Simulation summary

With PET-MAD-S 1.6 (machine-learned potential), we obtain for Al4P3N (space group R3m, no. 160) a volume per atom of 18 A^3/atom.

Calculations on NiAs-type niobium monosulfide (at p = 7.5 GPa) with DFT-PBEsol yield a volume per atom of 15 A^3/atom. When NbS (P63/mmc) at ambient pressure is measured, the volume is 15.42 Å³/atom (diffraction).

With DFT-r2SCAN, we obtain for Mg2Ag6Al (space group P4_2/mnm, no. 136) a volume per atom of 17 A^3/atom.

With DFT-r2SCAN, we obtain for In2AlN3 (space group Cmc2_1, no. 36) a volume per atom of 14 A^3/atom.

With DFT-HSE06, we obtain for AgCd2InS4 (space group I-42m, no. 121) a volume per atom of 25 A^3/atom.

Calculations on Mn6SnPo4 (space group I4/mmm, no. 139) with r²SCAN+rVV10 yield a volume per atom of 28 A^3/atom.

Calculations on NbPd4Pt2 (space group P1, no. 1) with DFT-r2SCAN yield a volume per atom of 15 A^3/atom.

Calculations on SrYPb4 (space group I-4m2) with DFT-HSE06 yield a volume per atom of 33 A^3/atom.